Q: What does r2SCAN give for In3 Ti1 Zr2 (Cmmm, No. 65)?
A: The volume is 21.1 Å³/atom.

Q: What does rev-vdW-DF2 give for GaSCl (Amm2) (+1.5% biaxial strain in the (001) plane)?
A: The volume is 26.7 Å³/atom.

Task: estimate the r2SCAN result for Ga3AlO6 (R-3).
Answer: volume 9.6 Å³/atom

Task: estimate the r2SCAN result for In1 P2 Pd7 (I4/mmm, No. 139).
Answer: volume 15.5 Å³/atom

Task: estimate the PBE+D3 result for α-quartz GeO2 (P3121).
Answer: volume 13.7 Å³/atom
As measured, it has a volume of 13.54 Å³/atom (298 K, diffraction).

Task: estimate the r2SCAN result for strontium nitride (Ia3̄, No. 206).
Answer: volume 23.0 Å³/atom

Q: What does r2SCAN give for Ba1 Pd1 S4 Sn1 (I4/mcm, No. 140)?
A: The volume is 27.3 Å³/atom.

Task: estimate the r2SCAN result for La3 Sn2 (P4/mbm, No. 127).
Answer: volume 33.7 Å³/atom

Q: What does MACE-MPA-0 (machine-learned potential) give for Co1 Ni1 Ti4 (Cmmm, No. 65)?
A: The volume is 14.6 Å³/atom.

Task: estimate the PBEsol result for Ba2 Ca1 Se6 Ta1 (C2/m, No. 12).
Answer: volume 28.0 Å³/atom

Q: What does HSE06 give for orthorhombic calcium zirconate (Pnma, No. 62)?
A: The volume is 12.9 Å³/atom.
When it is measured, the volume is 12.87 Å³/atom (diffraction).

Q: What does PBEsol give for Co1 Sc4 (I4/m, No. 87)?
A: The volume is 20.0 Å³/atom.

Q: What does PET-OMat-S (machine-learned potential) give for Al3 In3 Rh2 (Pmc2₁, No. 26) (at a pressure of 6 GPa)?
A: The volume is 17.7 Å³/atom.

Q: What does r2SCAN give for Cu3 Ge4 Rh1 Y2 (P4̄m2, No. 115)?
A: The volume is 17.0 Å³/atom.

Q: What does r²SCAN+rVV10 give for Pd2 Te3 (R3̄m, No. 166)?
A: The volume is 23.6 Å³/atom.

Task: estimate the r²SCAN+U result for Ca1 La1 Mn1 O6 Ta1 (Pc, No. 7).
Answer: volume 12.8 Å³/atom

Q: What does r2SCAN give for CrB-type ThCo?
A: The volume is 20.4 Å³/atom.
When ThCo (Cmcm) is measured, the volume is 21.16 Å³/atom (diffraction).

Task: estimate the HSE06 result for Nb1 O4 Sr2 (I4/mmm, No. 139) (uniaxial [110] strain of -1%).
Answer: volume 14.5 Å³/atom

Task: estimate the MACE-MPA-0 (machine-learned potential) result for Hf1 In1 Pd2 (P4/mmm, No. 123).
Answer: volume 18.6 Å³/atom

Q: What does r2SCAN give for HfTi3C2N2 (Pmmm) (+1% biaxial strain in the (001) plane)?
A: The volume is 10.6 Å³/atom.

Q: What does r2SCAN give for Fe3IrPt6 (P21/m)?
A: The volume is 14.5 Å³/atom.

Q: What does PET-OMat-S (machine-learned potential) give for L12 CoPt₃ (uniaxial [001] strain of +0.5%)?
A: The volume is 14.6 Å³/atom.
In the lab, unstrained CoPt3 (Pm-3m) shows a volume of 14.06 Å³/atom (diffraction).

Q: What does PBEsol give for Cl2 Hf1 I4 K2 (C2/m, No. 12) (uniaxial [001] strain of -2.4%)?
A: The volume is 35.5 Å³/atom.

Q: What does r²SCAN+U+rVV10 give for vanadium tetrafluoride (C2/c, No. 15)?
A: The volume is 12.5 Å³/atom.
As measured, VF4 (P21/c) has a volume of 12.83 Å³/atom (diffraction).

Q: What does r2SCAN give for Al6P2AsSb3 (P3m1)?
A: The volume is 25.2 Å³/atom.

Q: What does r2SCAN give for Fe4 Mg1 Sn6 (I4̄2m, No. 121)?
A: The volume is 20.1 Å³/atom.

Task: estimate the PBEsol result for beta-dichromium nitride (at a pressure of 12 GPa).
Answer: volume 9.0 Å³/atom
Experimentally, Cr2N (P-31m) at ambient pressure has a volume of 9.97 Å³/atom (diffraction).

Q: What does r2SCAN give for B1 Ca3 O3 P1 (P6₃/mmc, No. 194)?
A: The volume is 16.4 Å³/atom.

Q: What does LAK give for Fe1 In1 Nb1 Ru1 (F4̄3m, No. 216) (+3% isotropic strain within the (001) plane)?
A: The volume is 16.4 Å³/atom.

Task: estimate the r2SCAN result for Ba4ZnNb3O12 (Im-3m).
Answer: volume 13.8 Å³/atom

Task: estimate the r²SCAN+rVV10 result for Ba2 Cl1 N1 (R3m, No. 160).
Answer: volume 26.9 Å³/atom

Task: estimate the r2SCAN result for Ga2 Ni1 Pr1 (Cmmm, No. 65).
Answer: volume 19.2 Å³/atom